First-principles data

NbVIr6 (space group Fm-3m, no. 225) was studied in PBEsol, where its bulk modulus equals 351 GPa. zinc-blende beryllium telluride was studied in r2SCAN, where its mh* along the heaviest direction equals 0.41 m0, its m*_DOS,h equals 1.39 m0, its energy separation between the highest and second-highest valence bands at the VBM k-point equals 0.00 eV and its minimum energy spacing between the highest and second-highest valence bands near the band edge equals 0.00 eV. Within r2SCAN, La5CAs3 (space group P63/mcm) is found to have a formation energy from the elements of -1.23 eV per atom. NaCr2O4 (space group Cmcm) (double counting: following, kelvin: 600) was studied in PBEsol+DMFT at 600 K, paramagnetic, where its charge gap of the paramagnetic DMFT solution equals 0.0 eV, its largest long-lived local moment along one axis in paramagnetic DMFT equals 2.4 μ_B and its maximum instantaneous local moment along a single axis (DMFT) equals 2.67 μ_B. Within PBE, K10O(O2)4 (space group C2/m, no. 12) is found to have a density ρ of 2.29 g/cm^3, a formation energy ΔEcp relative to the most competing phases of 5 meV atom⁻¹ and an E_coh of 2.98 eV per atom. Within PBEsol, Sc3TiN4 (space group Pm-3m, no. 221) is found to have a formation energy from the elements of -2.05 eV per atom. Within PBE, V2MnBC2 (space group Cmcm, no. 63) (no spin) is found to have a density ρ of 6.11 g/cm^3, an E_coh of 6.59 eV per atom and a density of states at the Fermi level of 0.73 per eV per atom. Within r2SCAN+U, BeFe2SCl4 (space group I41/amd, no. 141) is found to have a volume of 21.9 Å^3/atom. Fe8N (space group I4/mmm, no. 139) was studied in PBE, where its highest magnetic moment on any atom equals 2.85 μ_B, its magnetisation μ0M equals 2.23 T, its spin polarization ratio at the Fermi energy (absolute value) equals 6 % and its E(lowest non-FM order) − E(FM) equals 100 meV per magnetic atom. Measurements on Fe8N (I4/mmm) find an ordered moment of 2.8 μB (α'', powder, for Fe, 298 K, average over Fe sites, approximate, neutron diffraction) and a saturation magnetisation of 2.3 T (α'' tetragonal, bulk). AgInOCl2 (space group Pmmn, no. 59) was studied in HSE06, where its calculated lowest direct bandgap equals 2.61 eV. Within HSE06, cesium tetrathiotungstate (space group Pm, no. 6) is found to have a calculated VBM–CBM gap of 3.07 eV. Within r2SCAN, Rb2Pt (space group Fm-3m, no. 225) is found to have a net magnetic moment μ of 0.00 Bohr magnetons per atom. Within r2SCAN, LaMo2P2 (space group I4/mmm, no. 139) is found to have a formation energy from the elements of -0.82 eV per atom. Sc2FeSi2 (space group Immm, no. 71) was studied in r2SCAN, where its density ρ equals 4.11 g/cm^3, its formation energy ΔEcp relative to the most competing phases equals 50 meV atom⁻¹, its E_coh equals 5.08 eV per atom and its density of states at the Fermi level equals 0.47 per eV per atom. K2SrH2Br2 (space group P4/mmm, no. 123) (at 2 GPa) was studied in PBEsol+D3, where its volume equals 27.1 Å^3/atom. Within r2SCAN, CdB2O4 (space group Pc) is found to have a density ρ of 5.04 g/cm^3 and an E_coh of 5.73 eV per atom. Within PBE, TmNiBe2 (space group R-3m) is found to have a modulus of rigidity (G) of 49 GPa and a Young's modulus (Y) of 127 GPa. Within r2SCAN+rVV10, RbTlTeO3 (space group P21/c, no. 14) is found to have a density ρ of 6.22 g/cm^3 and an E_coh of 3.71 eV per atom. Within HSE06, TlGe3TeI5 (space group P3m1, no. 156) is found to have a calculated VBM–CBM gap of 1.28 eV. Within PBEsol, K3AuO (space group Pm-3m) is found to have a volume of 28.0 Å^3/atom. When K3AuO (Pm-3m) is measured, the volume is 28.78 Å³/atom (diffraction). Within LDA, SrTiO3 (space group Amm2) (+1.6% uniaxial strain along [100], other dimensions held) is found to have a calculated VBM–CBM gap of 1.82 eV. Experimentally, unstrained SrTiO3 (perovskite, Pm-3m) has a band gap of 3.25 eV (indirect). Rb2NiP2 (space group Pmma, no. 51) was studied in r2SCAN, where its density ρ equals 3.27 g/cm^3, its formation energy ΔEcp relative to the most competing phases equals 50 meV atom⁻¹ and its E_coh equals 3.10 eV per atom. Within WC, marcasite-type iron diselenide (space group Pnnm, no. 58) (+2.4% biaxial strain in the (100) plane, other dimensions held) is found to have a calculated VBM–CBM gap of 0.41 eV. Experiment gives unstrained FeSe2 (orthorhombic, Pnnm) a band gap of 1.0 eV. Within r2SCAN with the coupling to phonons, KPtTl (space group Pnma, no. 62) is found to have an electronic specific heat coefficient γ calculated with r2SCAN of 1.93 mJ/(mol K²).